Simulation summary

GaAlSb2 [P3m1]; r2SCAN+rVV10; V/N 29 Å³/atom
triclinic SrGeO₃ [P1̄]; r2SCAN+rVV10; V/N 16 Å³/atom [measured: SrGeO3 (C2/c): volume = 15.91 Å³/atom (293 K, diffraction)]